Crystal  Symmetry  Functional  Volume at 300 K [Å³/atom]  Density at 300 K [g/cm³]  Static bulk modulus [GPa]  Bulk modulus at 0 K [GPa]  Bulk modulus at 300 K [GPa]  Heat capacity at constant pressure at 300 K [J/(mol K)]  experiment
Mg3V2O8  R-3m  r²SCAN  11.09  3.49  125  121  119  235  Mg3V2O8 (orthorhombic, Cmce): density 3.473 g/cm³ (calculated from unit cell, X-ray)
ordered InSb0.125As0.875  F-43m  r2SCAN+rVV10  29.08  5.58  58  57  56  47.8  -
sulvanite-type Cu3TaS4  -  r²SCAN  21.03  4.93  42  42  40  183.2  -
Sr6SnO8  Fm-3m  r²SCAN  17.56  4.87  92  90  88  328  -
rock-salt CaO  Fm-3m  r²SCAN  13.97  3.33  117  114  111  42.8  volume 13.92 Å³/atom (300 K, diffraction), density 3.32 g/cm³ (293 K, approximate), bulk modulus 112.5 GPa (rock salt, single crystal, 298 K, adiabatic, ultrasonic pulse), heat capacity 42.82 J/(mol K) (298 K)
Ba2ZnTeO6  Fm-3m  r²SCAN  13.73  6.82  132  128  124  210  Ba2ZnTeO6 (12-layer polytype, R-3m): bulk modulus 108 GPa (powder, synchrotron X-ray diffraction in a diamond anvil cell with neon)
Nb4O5  P42/nmc  r²SCAN  11.96  6.97  247  242  240  175.5  volume 11.83 Å³/atom (diffraction)
Ta2VO6  P42/mnm  r2SCAN+U  11.69  8.03  207  202  201  171.0  volume 11.05 Å³/atom (diffraction)
Bi2In4S9  P-3c1  r²SCAN  24.31  5.31  76  75  73  356  Bi2In4S9 (P21/m): volume 23.40 Å³/atom (diffraction)
2H-SiC  P63mc  r²SCAN  10.43  3.19  228  222  222  27.0  volume 10.34 Å³/atom (diffraction), density 3.2 g/cm³ (2H wurtzite, single crystal, X-ray density, X-ray diffraction); SiC (6H, P63mc): heat capacity 26.8 J/(mol K) (300 K); SiC (phase not stated): bulk modulus 214 GPa (ceramic, armour-grade tile, density 3.152 g/cm3, ultrasonic)
beta-Ga2O3  C2/m  r²SCAN  10.60  5.87  181  177  176  92.5  volume 10.44 Å³/atom (273 K, diffraction), density 5.88 g/cm³ (beta), bulk modulus 185 GPa (β, Voigt average from measured single-crystal stiffnesses), heat capacity 91.8 J/(mol K) (298 K)
Ba3Si6O12N2  P-3  r²SCAN  13.99  4.13  76  73  72  380  -